| Crystal | Space group | Case | experiment | Theory | Remark | Result |
|---|---|---|---|---|---|---|
| CaTa2S4 | Imm2, no. 44 | - | - | r2SCAN | - | formation energy -1.57 eV per atom |
| chalcopyrite copper iron sulfide | - | - | - | mBJ | - | theoretical excess of the least direct gap over the band gap in mBJ 0.13 eV |
| Mg3N2 (magnesium nitride) | P-3m1, no. 164 | - | - | HSE06 | - | volume 11.4 Å³ per atom |
| Li4WO5 | P-1, no. 2 | temperature: 300 | - | r2SCAN | - | lattice thermal conductivity in its best direction at 300 K by the Boltzmann equation in r2SCAN 2.81 W/(m K); mean lattice thermal conductivity with one isotope of each element at 300 K by the Boltzmann equation in r2SCAN 2.34 W/(m K); share of the heat-carrying phonons' scattering that is by four-phonon collisions at 300 K by the Boltzmann equation in r2SCAN 16 %; free path beyond which half of the heat is carried at 300 K by the Boltzmann equation in r2SCAN 15.5 nm |
| MgGeN2 | P3m1 | -3% biaxial strain in the (0001) plane | - | r2SCAN | doubtful | hole mass (harmonic mean over directions) 0.747 m_e |
| TiRuGe | P4/nmm, no. 129 | - | - | r2SCAN | - | volume 16.1 Å³ per atom |
| WMo3 | P2/m, no. 10 | - | - | SevenNet-l3i5 (machine-learned potential) | - | formation energy -0.03 eV per atom |
| LiPN2 | I-42d | at 15 GPa | - | PBEsol | - | electron effective mass 0.42 electron masses |
| Cu3Au-type NbIr3 | - | - | - | PET-MAD-S 1.6 (machine-learned potential) | - | lowest optical phonon at the zone centre (negative if imaginary) 126.3 cm⁻¹ |
| Li2Ni3S4 | Fmmm, no. 69 | - | - | PBE | - | density 2.80 g/cm³; energy above competing phases 82 meV/atom; cohesive energy 3.92 eV/atom |
| Na2RuTaO6 | P21/c | double counting: following, kelvin: 600 | - | PBEsol+DMFT at 600 K, paramagnetic | - | paramagnet's gap by DMFT 0.0 eV; paramagnet's largest lasting local moment along one axis by DMFT 2.0 μB; largest instantaneous local moment along one axis by DMFT 2.44 μB |
| α-GeTe | R3m | -2% biaxial strain in the (0001) plane | unstrained GeTe (Fm-3m): volume = 26.81 Å³/atom (diffraction) | r2SCAN | - | volume 27.5 Å³ per atom |
| SbBrF2 | C2, no. 5 | - | - | r2SCAN+D4 | - | density 4.50 g/cm³; energy above competing phases 15 meV/atom |
| LiInO2 | I41/amd | - | - | HSE06 | - | volume 10.9 Å³ per atom |
| InGaSe2 | R3m, no. 160 | 2D sheet, 3 layers | - | PET-OMAD-S+D3(BJ) (machine-learned potential) | - | cleavage energy 0.50 J/m² |
| Sb2SeTe2 | R3m, no. 160 | 2D sheet, 2 layers | - | PBE+D3(BJ) | - | cleavage energy 0.50 J/m² |
| BaVCl3 | P2_1/m, no. 11 | - | - | r2SCAN+U+rVV10 | - | density 3.89 g/cm³; energy above competing phases 321 meV/atom |
| β-magnesium hydride | Pa-3, no. 205 | - | - | HSE06 | - | theoretical band gap 3.61 eV |
| HgIn2Se4 (mercury indium selenide) | P2_1/m, no. 11 | - | HgIn2Se4 (I-4): band gap = 1.45 eV | HSE06+D3 | - | theoretical band gap 0.91 eV |
| LaSbTeO6 | P6_322, no. 182 | - | - | HSE06 | - | theoretical least direct gap 3.60 eV |
| HgSO4 | Pmn21 | (100) surface, 13.1 Å film | - | PBE | - | surface electron affinity 5.95 eV |
| rock-salt scandium phosphide | - | - | - | r2SCAN | - | density of states within about 0.2 eV of the Fermi level 0.104 states/eV per atom; Drude plasma energy (mean over directions) 2.680 eV; resistivity times mean free path, ρλ (mean over directions) 49.82 10⁻¹⁶ Ω m² |
| TmPd3In2 | P-3m1, no. 164 | - | - | PBE | - | formation energy -0.73 eV per atom |
| GeBiInTe4 | R3m, no. 160 | 2D sheet, 1 layer | - | rev-vdW-DF2 | - | cleavage energy 0.35 J/m² |
| Mg3ZnCd2Te6 | Cm | (010) surface, 20.4 Å film | - | HSE06@PBE | - | theoretical band gap 2.35 eV |
| NaFe2F6 | Cm, no. 8 | - | - | r2SCAN+rVV10 | - | formation energy -2.66 eV per atom |
| NiB (nickel monoboride) | Fm-3m, no. 225 | - | NiB (Cmcm): density = 7.195 g/cm³ (X-ray) | PBE | - | density 6.51 g/cm³; cohesive energy 5.21 eV/atom; states at Fermi level 0.35 per eV per atom |
| Hf2CN | R-3m | - | - | PBEsol with the coupling to phonons | - | Sommerfeld coefficient γ 3.07 mJ/(mol K²) |
| Mn9Fe4Si3 | P-43m | - | - | r2SCAN | - | density 7.05 g/cm³; cohesive energy 3.98 eV/atom; states at Fermi level 0.43 per eV per atom |
| CeCr2B6 | Immm, no. 71 | - | - | PBE | - | density 6.15 g/cm³; energy above competing phases -34 meV/atom; cohesive energy 6.19 eV/atom; states at Fermi level 0.37 per eV per atom |
| Sc4Bi3Sb | Pm-3m | - | - | PET-OMAD-S (machine-learned potential) | - | volume 25.7 Å³ per atom |
| Cu2Au | Pnma, no. 62 | - | - | r2SCAN | - | formation energy -0.04 eV per atom |